First-principles data

r²SCAN0 predicts that ZnBr₂ (space group I4₁/acd, #142) has an a of 11.801 angstrom and a unit-cell edge length c of 21.549 angstrom. Experiment gives it a = 11.434, c = 21.8 Å. DFT (r2SCAN) gives substitutional Ga on the Ge site (site 3 of 7) in Ge₇C (space group Pm, #6) (1 in 28) an a of 6.317 angstrom, a lattice constant b of 3.770 angstrom, a unit-cell edge length c of 6.633 angstrom and a relative change in volume per atom of -0.309 %. DFT (r2SCAN) gives RbMoTeO₆ (space group P312, #149) (+0.5% uniaxial strain along [0001]) an a of 5.329 angstrom, a unit-cell edge length c of 6.212 angstrom, a density of 4.402 g/cm³, a mean NN distance of 2.063 angstrom, a shortest bond length from O to its first coordination sphere of 1.948 angstrom and a longest O bond length in the first coordination shell of 1.976 angstrom. MS2 gives Ag2PdO2 (space group Immm) an a of 2.970 angstrom, a lattice constant b of 4.560 angstrom and a unit-cell edge length c of 9.924 angstrom. In the lab, it shows a = 3.008 Å (X-ray powder diffraction, on the paper's own axes). DFT (r2SCAN) gives ordered AlP₀.₄As₀.₄Sb₀.₂ (space group R3m, #160) an a of 4.024 angstrom, a unit-cell edge length c of 49.44 angstrom, a density of 3.365 g/cm³, a mean NN distance of 2.430 angstrom, a shortest bond length from As to its first coordination sphere of 2.458 angstrom and a longest As bond length in the first coordination shell of 2.463 angstrom. DFT (r2SCAN) predicts that TiTa₄ (space group R3̄m, #166) has an a of 4.661 angstrom, a unit-cell edge length c of 14.21 angstrom, a density of 14.38 g/cm³, a mean NN distance of 2.810 angstrom, a shortest bond length from Ta to its first coordination sphere of 2.800 angstrom and a longest Ta bond length in the first coordination shell of 2.872 angstrom. HSE06+D3 predicts that rocksalt NaBr has an a of 5.831 angstrom. Measurements on it find a = 5.96 Å (cubic, single crystal). DFT (r2SCAN) gives NbAsP (space group C2/m) an a of 9.089 angstrom, a lattice constant b of 3.343 angstrom, a unit-cell edge length c of 7.729 angstrom, a density of 6.390 g/cm³, a mean NN distance of 2.552 angstrom and a conventional unit cell angle β of 118.4 deg. DFT (r2SCAN) gives RhSnS (space group P2₁/c, #14) an a of 6.236 angstrom, a lattice constant b of 6.209 angstrom, a unit-cell edge length c of 6.264 angstrom, a density of 7.485 g/cm³, a mean NN distance of 2.432 angstrom and a conventional unit cell angle β of 111.9 deg. DFT (r2SCAN) predicts that Cs₂KAc₃Te₆ (space group C2/m, #12) has an a of 8.479 angstrom, a lattice constant b of 14.68 angstrom, a unit-cell edge length c of 9.191 angstrom, a density of 5.342 g/cm³, a mean NN distance of 3.462 angstrom and a conventional unit cell angle β of 107.9 deg. revPBE predicts that half-Heusler MnNiSb (space group F-43m) has an a of 5.953 angstrom. When MnNiSb (F-43m) is measured, a = 5.915 Å (MgAgAs type). DFT-PBEsol predicts that MnFe₂Ni (space group P4/mmm, #123) (-1.6% biaxial strain in the (001) plane) (remark: doubtful) has an a of 2.403 angstrom, a unit-cell edge length c of 7.146 angstrom, a density of 9.065 g/cm³, a mean NN distance of 2.403 angstrom, a shortest bond length from Fe to its first coordination sphere of 2.403 angstrom and a longest Fe bond length in the first coordination shell of 2.481 angstrom.